DFT results

According to DFT-HSE06, the (001) surface of PtAu (P4/nmm) (8.1 Å film) has a mean density of states in a window of roughly ±0.2 eV centred on E$_F$ of 0.609 states/eV per atom.
According to DFT-r2SCAN, glassy Co-Al-P (18 at.% Al and 18 at.% P, balance Co) (remark: a learned potential made the glass) has a mass density of 7.047 g/cc, a mean coordination number of 11.995, an avg. bond length of 2.517 angstrom and a formation energy E$_f$ of -0.222 eV per atom.
At the DFT-r2SCAN level, cubic PtIn$_2$ (Fm$\bar{3}$m, No. 225) shows an E$_{form}$ of -0.61 eV per atom.
At the TASK level, orthorhombic InGa$_2$N$_3$ (Cmc2$_1$, No. 36) shows a calculated difference between the minimum direct gap and the fundamental gap with the TASK functional of 0.00 eV.
At the r²SCAN+rVV10 level, La2ScTe2S2 (I4/mmm) shows an unscreened Drude plasma energy of 2.54 eV, a lowest principal unscreened plasma frequency of 2.31 eV, a lowest bulk plasmon energy of 15.58 eV, a fraction of incident sunlight absorbed by an opaque specimen of 70 %, a luminous transmittance of a 10 nm thick film of 61 % and a width of the energy range where the principal components of Re ε differ in sign of 0.00 eV.
According to DFT-r2SCAN, orthorhombic Au$_2$Sn (Pnma, No. 62) has a L* of 91, a colour parameter a* of -1, a CIELAB b* of 2 and a CIELAB chroma C* of 2.
According to DFT-HSE06, trigonal BiSiTe$_3$ (P$\bar{3}$1m, No. 162) has a calculated E$_g$ of 1.18 eV. In experiments on BiSiTe3 (R-3), the band gap is 0.25 eV (infrared absorption edge).
At the r²SCAN with HSE06 band edges level, Eu$_{\mathrm{Pb}}$ in orthorhombic PbZrO$_3$ (Wyckoff position 4h (0.19, 0.12, 0.5), at the chemical potential limit most favourable to the defect) shows an E$_{form}$ at the VBM (q = +5) of -2.73 eV.
According to DFT-r2SCAN, monoclinic Na$_2$SrNpO$_4$ (P2/m, No. 10) has a minimum Np–O interatomic distance of 2.18 angstrom, a minimum Sr–O interatomic distance of 2.48 angstrom and a minimum Na–O interatomic distance of 2.49 angstrom.
According to DFT-PBEsol, neutral V$_{\mathrm{Pt}}$ in orthorhombic Fe$_4$PtPd$_3$ (Cmmm, No. 65) (32-atom host supercell) has a mean radial displacement of the defect's first coordination shell (positive outward) of -0.041 angstrom and a maximum host-atom displacement of 0.078 angstrom.
At the r²SCAN+rVV10 level, rhombohedral ordered Mg$_{0.5}$Cd$_{0.5}$Te (R3m, No. 160) shows a percent a-axis strain at 1% volumetric strain of 0.33 and a Δc/c$_0$ in percent at a ΔV/V$_0$ of 1% of 0.34.
At the r²SCAN+rVV10 level, triclinic C$_{10}$H$_{10}$N$_5$O$_6$V (P$\bar{1}$, No. 2) shows a number of electrons in occupied 3d states per V atom of 3.0, an occupied V 3d band centre relative to the VBM of -2.84 eV, a number of electrons in occupied 2p states per C atom of 2.5, an occupied C 2p band centre relative to the VBM of -5.57 eV, a number of electrons in occupied 2p states per O atom of 4.7 and an occupied O 2p band centre relative to the VBM of -2.69 eV.
At the PBEsol on HSE06 bands with spin–orbit coupling level, rhombohedral BeZnS$_2$ (R3m, No. 160) (-1.6% equibiaxial strain in (0001)) shows an electron mobility averaged over all directions at 300 K of 175.8 cm²/(V s), an electron mobility μ$_n$ (avg. in strained plane, T = 300 K) of 157.4 cm²/(V s), an out-of-plane electron mobility at 300 K under in-plane strain of 212.7 cm²/(V s), an isotropically averaged hole mobility (T = 300 K) of 73.20 cm²/(V s), a mean μ$_p$ within the strained plane at T = 300 K of 92.97 cm²/(V s) and a hole mobility perpendicular to the strained plane at 300 K of 33.66 cm²/(V s).
At the DFT-r2SCAN level, tetragonal WRu$_3$Ga$_2$ (P4/mmm, No. 123) shows a DOS at the Fermi level of 0.59 per eV per atom.
According to DFT-r2SCAN, Zr4Al3 (P6/mmm) has a F$_{vib}$(50 K) of 37 meV atom⁻¹, a F$_{vib}$(100 K) of 35 meV atom⁻¹, a F$_{vib}$(200 K) of 21 meV atom⁻¹, a F$_{vib}$(298 K) of -4 meV atom⁻¹, a F$_{vib}$(600 K) of -121 meV atom⁻¹ and a F$_{vib}$(1000 K) of -336 meV atom⁻¹.
According to r²SCAN with spin–orbit coupling, rhombohedral ordered CdTe$_{0.75}$Se$_{0.25}$ (R3m, No. 160) (remark: The undoped crystal's own electrons and holes change the coefficient by 10 μV/K or more up to 10¹⁹ per cm³ at 900 K, and the second set's often at heavier doping and lower temperature too. Those values hang on the gap, and on giving electrons and holes the same relaxation time. r2SCAN usually makes a gap too narrow. HSE06 gives these bands a gap of 0.91 eV) has a Seebeck coefficient at zero doping and T = 300 K of -540 uV/K, a Seebeck coefficient at zero doping and T = 600 K of -327 uV/K and a Seebeck coefficient at zero doping and T = 900 K of -239 uV/K.
At the r²SCAN+rVV10 level, P63/mmc Hf(0001) on P4/nmm PbClF(001) (remark: this method failed a lab check: work of separation) shows a work of separation of 1.76 J m⁻².
At the DFT-r2SCAN level, trigonal SrCaMg$_4$BiSb$_3$ (P3m1, No. 156) shows an E$_{form}$ of -0.87 eV per atom.
At the DFT-r2SCAN level, tetragonal Ti$_2$MoGe (P4/mmm, No. 123) shows an EFG V$_{zz}$ (Ti) of -1.47 ×10²¹ V/m², an asymmetry parameter η of the Ti EFG tensor of 0.00, an absolute value of the nuclear quadrupole coupling constant of titanium of 8.77 MHz, a Ti NQR frequency ν$_{NQR}$ (highest line) of 1.88 MHz, an EFG V$_{zz}$ (Mo) of 8.59 ×10²¹ V/m² and an asymmetry parameter η of the Mo EFG tensor of 0.00.
At the PBEsol, at the ground state's structure level, tetragonal Sr$_3$AlO$_4$F (I4/mcm, No. 140) shows an estimated depth of the Ce³⁺ 5d level below the conduction band edge of 0.76 eV.
According to r²SCAN with HSE06 band edges, Si(110) contacted by OsO$_2$ (remark: this method failed its lab check) has a φ$_{Bn}$ of 0.23 eV and a φ$_{Bp}$ of 0.88 eV.
According to DFT-r2SCAN, Si(001) contacted by Ti$_5$Sn$_3$ has an interface energy E$_{int}$ of 0.03 J m⁻².
At the DFT-PBEsol level, trigonal ordered PbGe$_{0.5}$Sn$_{0.5}$ (P3m1, No. 156) (-2.4% equibiaxial strain in (0001)) shows a mean density of states in a window of roughly ±0.2 eV centred on E$_F$ of 0.191 states/eV per atom, a total energy per atom referenced to zero strain of 9.923 meV atom⁻¹ and a mean biaxial stress (tension positive) of -1.953 GPa.
According to DFT-r2SCAN, orthorhombic BaZnGa (Imm2, No. 44) has a minimum Zn–Ga interatomic distance of 2.76 angstrom and a minimum Ba–Ga interatomic distance of 3.30 angstrom.